At the r²SCAN level, BaGeN (C2/m) shows a cell volume per atom of 23.3 A^3/atom. At the r²SCAN level, Ac2Ti2O5S2 (I4/mmm) shows a cell volume per atom of 17.1 A^3/atom. At the r²SCAN level, Sc2VAl3 (R-3m) shows a cell volume per atom of 18.2 A^3/atom. According to PBEsol, manganese disilicide (P4/mmm) has a cell volume per atom of 12.7 A^3/atom. According to LDA, CdAlSbS (R3m) has a cell volume per atom of 25.9 A^3/atom. According to r²SCAN, Mn5PdPt4 (C2/m) has a cell volume per atom of 14.7 A^3/atom. According to Stillinger-Weber (force field), Cd3ZnS2Te2 (Pm) has a cell volume per atom of 27.9 A^3/atom. At the SCAN level, TmAu2 (I4/mmm) shows a cell volume per atom of 19.5 A^3/atom. When it is measured, the volume is 19.69 Å³/atom (diffraction). According to r2SCAN+rVV10, Ac2NI2Cl (Ibam) has a cell volume per atom of 30.4 A^3/atom. At the r²SCAN level, Tm6RuZn5 (Cmmm) shows a cell volume per atom of 20.7 A^3/atom. According to r²SCAN, KMn(SeO4)2 (P-1) has a cell volume per atom of 14.8 A^3/atom. At the r²SCAN level, TiP4O12 (Pbcn) shows a cell volume per atom of 13.9 A^3/atom. According to r2SCAN+rVV10, MgCd3Cl8 (R-3m) has a cell volume per atom of 24.1 A^3/atom. According to HSE06, MgCd2Ir2Ag (I4mm) has a cell volume per atom of 16.8 A^3/atom. At the r²SCAN level, Bi6TaO12 (R-3) shows a cell volume per atom of 15.3 A^3/atom. At the r2SCAN+D3(BJ) level, PtSnTe3S (P3m1) shows a cell volume per atom of 26.2 A^3/atom. According to GFN1-xTB (tight binding), Sn4CSi3 (Amm2) (+1% biaxial strain in the (001) plane) has a cell volume per atom of 23.3 A^3/atom. According to r²SCAN, Pd8GeSb2 (C2/m) has a cell volume per atom of 16.4 A^3/atom. At the PBEsol level, CsIn4I5 (I4/m) shows a cell volume per atom of 42.6 A^3/atom. According to r²SCAN, Mo2Zn2Al7 (C2/m) has a cell volume per atom of 15.7 A^3/atom. According to HSE06+D3(BJ), C10H6As4O4 (Fmmm) (under biaxial strain of -2.4% in the (001) plane) has a cell volume per atom of 13.9 A^3/atom. According to r²SCAN, NiSn2 (Fm-3m) has a cell volume per atom of 20.1 A^3/atom. At the r2SCAN+rVV10 level, Ba6AgSe2I3 (C2/m) shows a cell volume per atom of 40.3 A^3/atom. According to r²SCAN, YbPtH4 (Cmcm) has a cell volume per atom of 9.6 A^3/atom. At the r²SCAN level, AgCu7 (Fm-3m) shows a cell volume per atom of 12.3 A^3/atom. At the r²SCAN level, Lu2IrCo (P4/mmm) (under an applied pressure of 10 GPa) shows a cell volume per atom of 17.1 A^3/atom. According to r2SCAN+D3(BJ), TiTeSe2S2 (P-1) (under biaxial strain of +3.6% in the (100) plane) has a cell volume per atom of 24.9 A^3/atom. At the TPSS level, SrCd2As2 (P-3m1) (uniaxial strain ∥ [0001]: +0.8%) shows a cell volume per atom of 26.3 A^3/atom. According to PET-MAD-S 1.6 (machine-learned potential), Ac4Se3STe2 (Cm) (-0.5% uniaxial strain along [010]) has a cell volume per atom of 35.5 A^3/atom. At the r²SCAN level, KCuAl2Te4 (I41/acd) shows a cell volume per atom of 33.3 A^3/atom. At the optB88-vdW level, K6S2Se (I4/mmm) shows a cell volume per atom of 34.7 A^3/atom. According to r²SCAN, NaCu2F6 (C2/m) has a cell volume per atom of 12.2 A^3/atom.